Computed values

formula & space group & system & theory & remark & result & measured \\
\hline
Zn2SiO5 & Imm2 & electrons & HSE06 + spin-orbit coupling & - & Seebeck coefficient at 900 K (doping 1e+18 per cm³) -553 μV/K; Seebeck coefficient at 900 K (doping 1e+19 per cm³) -356 μV/K; Seebeck coefficient at 900 K (doping 1e+20 per cm³) -171 μV/K & - \\
MnRhAs$_2$ & No. 26 & - & r2SCAN & - & mean Bader charge (Mn) 0.83 e; mean Bader charge (Rh) -0.10 e; mean Bader charge (As) -0.36 e & - \\
Ti$_3$Sn & No. 221 & - & r2SCAN & - & bulk modulus 109 GPa & - \\
HgAu$_2$Se$_2$ & No. 12 & - & r2SCAN+rVV10 & - & electron effective mass 0.43 m_e & - \\
C$_8$H$_{22}$N$_2$O$_{20}$ & No. 2 & under 3 GPa pressure & DSH & - & calculated smallest direct gap 7.373 eV & C8H22N2O20 (P-1) at ambient pressure: optical gap = 4.01 eV \\
Hf5Te4 & I4/m & - & r2SCAN & - & density of states within about 0.4 eV of the Fermi level 0.549 states/eV per atom & - \\
CuZrF6·4H2O & P21/c & neutral Cu vacancy, Cu-rich & r2SCAN+rVV10 & - & formation energy 3.0 eV & - \\
GaAlO3 & R32 & Pm on Ga's site, in the growth that favours it most & r2SCAN with HSE06 band edges & further charges may be stable & formation energy with Fermi level in mid gap 2.94 eV & - \\
AgCd2GaTe4 & I-42m & - & HSE06+D3 & - & formation energy -0.4 eV/atom & - \\
PrOBr (praseodymium oxide bromide) & No. 129 & interstitial Pr (Pr$_{\mathrm{i}}$) & r2SCAN+rVV10 with HSE06 band edges & 4f levels left out & transition level above valence band (+3/+2) 2.75 eV; transition level below conduction band (+3/+2) 2.78 eV; transition level above valence band (+2/+1) 3.37 eV; transition level below conduction band (+2/+1) 2.15 eV; transition level above valence band (+1/0) 3.94 eV; transition level below conduction band (+1/0) 1.59 eV & - \\
ThOS (thorium oxide sulfide) & No. 129 & - & r2SCAN + spin-orbit coupling & - & undoped Seebeck coefficient (900 K) -197 μV/K & - \\
BeGeAsP & I212121 & holes & r2SCAN + spin-orbit coupling & The undoped crystal's own electrons and holes change the coefficient by 10 μV/K or more up to 10¹⁸ per cm³ at 900 K, and the second set's often at heavier doping and lower temperature too. Those values hang on the gap, and on giving electrons and holes the same relaxation time. r2SCAN usually makes a gap too narrow. HSE06 gives these bands a gap of 1.32 eV & Seebeck coefficient at 900 K (doping 1e+18 per cm³) 581 μV/K; Seebeck coefficient at 900 K (doping 1e+19 per cm³) 439 μV/K; Seebeck coefficient at 900 K (doping 1e+20 per cm³) 252 μV/K; Seebeck coefficient at 900 K (doping 1e+21 per cm³) 103 μV/K & - \\
HoOBr (holmium oxide bromide) & No. 166 & - & r2SCAN+rVV10 & - & bulk modulus 44 GPa & - \\
Ti$_2$MoSn & No. 123 & - & r2SCAN & - & quadrupole coupling size (Mo) 5.12 MHz; highest NQR line (Mo) 1.54 MHz; field gradient Vzz (Sn) -8.53 ×10²¹ V/m²; field gradient's asymmetry (Sn) 0.00 & - \\
ordered Rb$_{0.5}$K$_{1.5}$SeO$_3$ & No. 147 & - & r2SCAN & - & mean Bader basin volume (Rb) 26.7 Å³; mean Bader basin volume (K) 20.2 Å³; mean Bader basin volume (Se) 20.5 Å³; mean Bader basin volume (O) 18.5 Å³ & - \\
BiMg$_2$AlTe$_2$ & No. 156 & - & G0W0 with spin-orbit coupling & - & calculated band gap 1.0 eV & - \\
RbIn$_5$Br$_6$ & No. 12 & - & r2SCAN+rVV10 & - & mean Bader charge (Rb) 0.84 e; mean Bader charge (In) 0.71 e; mean Bader charge (Br) -0.73 e & - \\
Bi3(TeO6)(BO3) & P63 & (10-10) surface, ending in 2 O over O, from the bulk band edges & r2SCAN & - & surface electron affinity 3.6 eV & - \\
Sc2YAl2N5 & R3m & - & PBEsol & - & lowest optical phonon at the zone centre (negative if imaginary) 112.4 cm⁻¹ & - \\
K$_4$YU$_3$S$_8$ & No. 166 & - & r2SCAN+rVV10 & - & energy above hull 2 meV/atom; cohesive energy 5.05 eV/atom; density 4.77 g/cm³; formation energy with spin-orbit coupling -1.862 eV/atom & - \\
Mg$_3$Cu$_3$Ge & No. 166 & - & r2SCAN & - & formation energy 0.0 eV/atom & - \\
CaO2 & C2/c & (111) surface, ending in O over Ca, O and O, from the bulk band edges & HSE06 & - & surface ionization energy 5.5 eV & - \\
NbIr$_2$Te$_6$ & No. 12 & - & r2SCAN+rVV10 & - & states at the Fermi level per eV per atom of its element (Ir 5d) 0.39; states at the Fermi level per eV per atom of its element (Nb 4d) 1.07; states at the Fermi level per eV per atom of its element (Te 5s) 0.021; states at the Fermi level per eV per atom of its element (Te 5p) 0.34 & - \\
Mg$_2$ZrIn$_4$Sn & No. 139 & - & r2SCAN & - & bulk modulus 63 GPa & - \\